First-principles data

Fe3Pd12Ag (space group P4/mmm) was studied in DFT-r2SCAN, where its net spin moment equals 0.88 μ_B/atom. tetragonal TiCo4Ni3 (space group I4/mmm) (P = 9 GPa) was studied in DFT-PBEsol, where its net spin moment equals 0.70 μ_B/atom. orthorhombic Ta3WCN3 (space group Pmm2) was studied in DFT-r2SCAN, where its net spin moment equals 0.00 μ_B/atom. tetragonal MnCuZn6 (space group P4/mmm) was studied in TASK, where its net spin moment equals 0.47 μ_B/atom. Pd5Te3 (space group C2) was studied in r²SCAN+rVV10, where its net spin moment equals 0.00 μ_B/atom. rhombohedral Cr5C2Se (space group R-3m) was studied in DFT-r2SCAN, where its net spin moment equals 0.00 μ_B/atom. Within r²SCAN+rVV10, monoclinic AgBi2GaO5 (space group P21/c) is found to have a net spin moment of 0.00 μ_B/atom. Within r²SCANh, tetragonal ZnInGaTe4 (space group I-4) is found to have a net spin moment of 0.00 μ_B/atom. rhombohedral CrCl3 was studied in r²SCAN+U+rVV10, where its net spin moment equals 0.75 μ_B/atom. Measurements on it find a saturation moment per atom of 0.72 μB (in a saturating field, magnetometry). Within r²SCAN+rVV10, monoclinic BiRh2AsTe2 (space group P21) is found to have a net spin moment of 0.00 μ_B/atom. monoclinic Ta3VO (space group Cm) was studied in DFT-r2SCAN, where its net spin moment equals 0.00 μ_B/atom. orthorhombic BaICl (space group Pnma) was studied in r²SCAN+rVV10, where its net spin moment equals 0.00 μ_B/atom. tetragonal FeAs (space group I41md) was studied in PBEsol+SOC, where its net spin moment equals 0.85 μ_B/atom. Ta2VS2Se4 (space group P3m1) was studied in DFT-PBEsol, where its net spin moment equals 0.08 μ_B/atom. 1T-Gd2CCl2 was studied in DFT (LDA), where its net spin moment equals 2.80 μ_B/atom. Within r²SCAN+U+rVV10, trigonal CsGeVCl6 (space group P312) is found to have a net spin moment of 0.22 μ_B/atom. LiLuNiSi (space group F-43m) (on the lattice of LiScNiSi) was studied in DFT (LDA), where its net spin moment equals 0.00 μ_B/atom. Within HSEsol, rhombohedral GaAlSb2 (space group R3m) is found to have a net spin moment of 0.00 μ_B/atom. Cs3CuCd2Cl9 (space group C2/m) was studied in r²SCAN+U+rVV10, where its net spin moment equals 0.00 μ_B/atom. Within DFT-r2SCAN, tetragonal Ni12SiAs3 (space group P4/mmm) is found to have a net spin moment of 0.06 μ_B/atom. tetragonal NbMo4Cr (space group P4/mmm) was studied in DFT-r2SCAN, where its net spin moment equals 0.11 μ_B/atom. Within r²SCAN+U, BaAgPuO5 (space group C2/c) is found to have a net spin moment of 0.00 μ_B/atom. Within DFT-r2SCAN, cubic Pd3InC (space group Pm-3m) is found to have a net spin moment of 0.00 μ_B/atom. Within r²SCAN+rVV10, monoclinic SrCe4S8 (space group C2/m) is found to have a net spin moment of 0.00 μ_B/atom.